Computed values

According to r2SCAN+D3(BJ), 3R-MoSe2 in R3m (-1.6% uniaxial strain along [0001]) has a lowest optical-branch frequency at the BZ center (negative for an imaginary mode) of 171.8 1/cm, a mean κ_lat (T = 300 K) of 33.27 W/m·K, a lattice thermal conductivity κ_⊥ (normal to c) at 300 K of 47.44 W/m·K, a c-axis phonon thermal conductivity κ_ph at T = 300 K of 4.934 W/m·K and a mean κ_lat of the monoisotopic crystal at T = 300 K of 36.48 W/m·K. When unstrained MoSe2 (P63/mmc) is measured, the thermal conductivity is 2.5 W/(m K) (along c, 295 K, time-domain thermoreflectance) and the thermal conductivity is 35 W/(m K) (in the basal plane, 295 K, time-domain thermoreflectance).
According to SevenNet-0 (machine-learned potential), NbTiSi₃C₅ in P3m1 has a lowest optical-branch frequency at the BZ center (negative for an imaginary mode) of 73.01 1/cm.
According to GGA-PBEsol, Fe3Ge in Fm-3m (+3% biaxial strain in the (110) plane) has a lowest optical-branch frequency at the BZ center (negative for an imaginary mode) of 189.0 1/cm.
According to rev-vdW-DF2, BaPbI in R-3m has a lowest optical-branch frequency at the BZ center (negative for an imaginary mode) of 35.30 1/cm.